Simulation summary

We ran PET-OMAD-S (machine-learned potential) on tetragonal GaInN2 (P-4m2) and found that its elastic constant C44 is 95.10 GPa, its Poisson's ratio (Hill average) is 0.300, its Vickers hardness (empirical estimate) is 10.60 GPa, its longitudinal speed of sound in a polycrystal is 6.097 km/s, its transverse speed of sound in a polycrystal is 3.259 km/s and its elastic Debye temperature is 456.9 K.

We ran GGA-PBE on zinc-blende BeS (F-43m) and found that its elastic constant C44 is 82.40 GPa, its Poisson's ratio (Hill average) is 0.212, its longitudinal speed of sound in a polycrystal is 8.790 km/s, its transverse speed of sound in a polycrystal is 5.311 km/s and its elastic Debye temperature is 717.2 K.

We ran MACE-MPA-0 (machine-learned potential) on rhombohedral ZrVC2 (R3m) and found that its elastic constant C44 is 46.84 GPa, its Poisson's ratio (Hill average) is 0.369, its longitudinal speed of sound in a polycrystal is 7.077 km/s, its transverse speed of sound in a polycrystal is 3.221 km/s and its elastic Debye temperature is 450.1 K.

When ferroelectric LiNbO3 (R3c) (at 4 GPa) is calculated with PET-OMAD-S (machine-learned potential), the elastic constant C44 is 67.74 GPa, the Poisson's ratio (Hill average) is 0.264, the longitudinal speed of sound in a polycrystal is 6.816 km/s, the transverse speed of sound in a polycrystal is 3.859 km/s and the elastic Debye temperature is 589.7 K. In the lab, LiNbO3 (R3c) at ambient pressure shows a C44 of 60.523 GPa (single crystal, constant electric field, ultrasonic), a Poisson's ratio of 0.25, a longitudinal speed of sound of 6570 m/s, a transverse speed of sound of 3.57 km/s and a Debye temperature of 572.2 K (298 K, from elastic constants, Hill average from single-crystal elastic constants, ultrasonic pulse).

When KCl (at p = 2 GPa) is calculated with GGA-PBEsol, the elastic constant C44 is 5.42 GPa, the Poisson's ratio (Hill average) is 0.319, the longitudinal speed of sound in a polycrystal is 4.438 km/s, the transverse speed of sound in a polycrystal is 2.286 km/s and the elastic Debye temperature is 251.1 K. Experimentally, KCl (Fm-3m) at ambient pressure has a C44 of 6.5 GPa (single crystal), a longitudinal speed of sound of 3.92 km/s (298 K) and a Debye temperature of 227 K (from elastic constants at ordinary temperatures). Experimentally, KCl (NaCl structure, Fm-3m) at ambient pressure has a transverse speed of sound of 2.178 km/s (polycrystal, derived from elastic constants and density, VRH average). Experimentally, KCl (rocksalt, Fm-3m) at ambient pressure has a Poisson's ratio of 0.29.

We ran GGA-PBEsol on NaInS2 (R-3m) and found that its elastic constant C44 is 27.23 GPa, its Poisson's ratio (Hill average) is 0.249, its longitudinal speed of sound in a polycrystal is 4.787 km/s, its transverse speed of sound in a polycrystal is 2.766 km/s and its elastic Debye temperature is 332.8 K.

We ran GFN1-xTB (tight binding) on β-tin Si and found that its elastic constant C44 is 62.56 GPa, its Poisson's ratio (Hill average) is 0.274, its longitudinal speed of sound in a polycrystal is 8.565 km/s, its transverse speed of sound in a polycrystal is 4.782 km/s and its elastic Debye temperature is 618.6 K. In experiments on Si (Fd-3m), the Poisson's ratio is 0.23 (polycrystal), the transverse speed of sound is 5.34 km/s and the Debye temperature is 658 K (value at 0 K). In experiments on Si (cubic, Fd-3m), the longitudinal speed of sound is 9 km/s.

We ran PET-OMAD-S (machine-learned potential) on MoP (P-6m2) (at 2 GPa) and found that its elastic constant C44 is 167.8 GPa, its Poisson's ratio (Hill average) is 0.283, its longitudinal speed of sound in a polycrystal is 7.106 km/s, its transverse speed of sound in a polycrystal is 3.911 km/s and its elastic Debye temperature is 539.2 K. In experiments on MoP (hexagonal WC-type, P-6m2) at ambient pressure, the Debye temperature is 573 K (single crystal, calorimetric, specific heat).

We ran PET-OMAD-S (machine-learned potential) on Ge3S2Se (P-3m1) and found that its elastic constant C44 is 60.05 GPa, its Poisson's ratio (Hill average) is 0.276, its longitudinal speed of sound in a polycrystal is 4.822 km/s, its transverse speed of sound in a polycrystal is 2.682 km/s and its elastic Debye temperature is 328.6 K.